{"formula": "Ag2InSn", "sg": "Amm2, #38", "xc": "HSE06 hybrid DFT", "theoretical band gap [eV]": 0.00}
{"formula": "Ti", "sg": "Pm-3n", "xc": "optB88-vdW", "theoretical band gap [eV]": 0.00, "lab value": "Ti (P63/mmc): band gap 0 eV (a metal, no gap)"}
{"formula": "Cs2P2Rb", "sg": "C2/c, #15", "xc": "HSE06 hybrid DFT", "theoretical band gap [eV]": 0.50}
{"formula": "O6SrV2", "sg": "Pnma, #62", "xc": "HSE06 hybrid DFT", "theoretical band gap [eV]": 4.33}
{"formula": "FeCr3N8", "sg": "P-6m2", "xc": "HSE06 hybrid DFT", "theoretical band gap [eV]": 0.60}
{"formula": "NiRh5", "sg": "P4/mmm, #123", "case": "at 4 GPa", "xc": "GGA-PBEsol", "theoretical band gap [eV]": 0.00}
{"formula": "Ga5In2P7", "sg": "R3m, #160", "xc": "HSEsol", "theoretical band gap [eV]": 1.73}
{"formula": "Ge17Se2", "sg": "R-3m, #166", "xc": "HSE06 hybrid DFT", "theoretical band gap [eV]": 0.72}
{"formula": "Pd3Rh2", "sg": "I4/mmm, #139", "xc": "SOGGA", "theoretical band gap [eV]": 0.00}
{"formula": "BaCuO2SeSr", "sg": "I4/mmm, #139", "case": "+1.5% biaxial strain in the (001) plane", "xc": "HSEsol", "theoretical band gap [eV]": 0.00}
{"formula": "Ti2IrSi5", "sg": "C222", "xc": "HSE06 hybrid DFT", "theoretical band gap [eV]": 0.00}
{"formula": "La2MoO6", "sg": "P2_1/c, #14", "xc": "HSE06 hybrid DFT", "theoretical band gap [eV]": 3.74, "lab value": "La2MoO6 (I-42m): band gap 3.65 eV (powder, absorption edge from reflection spectrum)"}
{"formula": "WNi7", "sg": "P-6m2", "case": "-1.5% uniaxial strain along [1-100]", "xc": "GGA-PBEsol", "theoretical band gap [eV]": 0.00}
{"formula": "RbCuCl3", "sg": "C2/c", "xc": "HSE06 hybrid DFT", "theoretical band gap [eV]": 2.76}
{"formula": "Ge2Ni2PtRh", "sg": "P4mm, #99", "xc": "HSE06 hybrid DFT", "theoretical band gap [eV]": 0.00}
{"formula": "Cu6VZn5", "sg": "Cmmm, #65", "xc": "r2SCAN meta-GGA", "theoretical band gap [eV]": 0.00}